Calculated properties

Task: estimate the r2SCAN result for BKLi$_2$O$_3$ (No. 62).
Answer: negative of the relaxation volume of the lowest-energy Li vacancy -3.7 Å3 and M$_{tot}$(cell with one Li atom removed) − M$_{tot}$(pristine cell) 1 Bohr magnetons

Q: What does r2SCAN+rVV10 give for the Ca$_3$Ti$_2$O$_7$(100) [Cmc2$_1$]/SrTiN$_2$(001) [P4/nmm] interface?
A: The work per unit area to separate the interface into two free surfaces is 1.88 J/m², the minimum atom–atom distance between film and substrate is 2.36 angstrom and the interfacial dipole shift is 0.38 eV.

Experiment gives IrY (Pm-3m) a volume of 19.65 Å³/atom (diffraction).
Q: What does PET-OMATPES (a learned potential that was trained on r2SCAN), at its own relaxed structure and not DFT's give for B2 IrY (No. 221)?
A: The volume per atom is 20.0 Å3/atom.

Q: What does r2SCAN give for NdNiP (P63/mmc)?
A: The bulk elastic modulus is 122 GPa.

Task: estimate the r2SCAN+rVV10 result for LaNa$_3$Np$_2$Se$_6$ (No. 12).
Answer: hole effective density of states (Nv) at 300 K 5.2e+19 per cm³, splitting between the top valence band and the next same-spin band 0.00 eV and depth of the opposite-spin valence-band top below the VBM 1.66 eV

Task: estimate the r2SCAN result for FN$_3$Ta$_2$ (No. 12).
Answer: bulk elastic modulus 124 GPa

Task: estimate the r2SCAN + SOC result for AlAs$_2$Cs$_2$Li (No. 72).
Answer: valence-band spin splitting Δ$_v$ 0.00 meV, linear-in-k valence-band spin-splitting parameter 0.00 eV Å, conduction band spin-splitting energy 0.00 meV and CB spin-splitting coefficient α 0.00 eV Å

Q: What does r2SCAN+rVV10 give for Pm-3m HoMg(110) on F-43m BeSe(110) (remark: this method failed a lab check: work of separation)?
A: The work per unit area to separate the interface into two free surfaces is 1.51 J/m².

Task: estimate the r2SCAN+rVV10 result for the SrHg(110) [Pm$\bar{3}$m]/GaN(11$\bar{2}$0) [P6$_3$mc] interface.
Answer: minimum atom–atom distance between film and substrate 2.51 angstrom and interfacial dipole shift -1.47 eV

Task: estimate the r2SCAN result for high-pressure clinoenstatite (MgO$_3$Si).
Answer: hole Fröhlich coupling constant 5.4 and electron polaron coupling constant α 1.9

Task: estimate the r2SCAN+rVV10 result for MoO2(NO3)2 (P21/c).
Answer: average net Bader charge per Mo atom 2.76 e, average net Bader charge per N atom 0.91 e and average net Bader charge per O atom -0.57 e

Q: What does r2SCAN give for NaO$_4$SrV (No. 14)?
A: The volume per atom is 14.3 Å3/atom.